Calculations on KBaAsO4 in Pnma with DFT (r2SCAN) yield a formation energy per atom of -2.30 eV atom⁻¹.

With r2SCAN+rVV10, we obtain for NiTeSe4 in C2/m a formation energy per atom of -0.07 eV atom⁻¹.

With r2SCAN+rVV10, we obtain for CdNaK2I6 in P1 a formation energy per atom of -1.12 eV atom⁻¹.

Calculations on TiNpI6 in P-31m with r2SCAN+U+rVV10 yield a formation energy per atom of -1.13 eV atom⁻¹.

With DFT (r2SCAN), we obtain for Hf4C3 in C2/m a formation energy per atom of -0.97 eV atom⁻¹.

With DFT (r2SCAN), we obtain for La2Ni4CoSi3 in P-4m2 a formation energy per atom of -0.63 eV atom⁻¹.

With DFT (r2SCAN), we obtain for Al3Y2 in Fdd2 a formation energy per atom of -0.50 eV atom⁻¹.

Calculations on trigonal barium disilicide with PET-OMAD-S (machine-learned potential) yield a formation energy per atom of -0.41 eV atom⁻¹. As measured, BaSi2 (Pnma) has a formation enthalpy of -140 kJ/mol, or -0.484 eV/atom (powder, Knudsen effusion vapour pressures).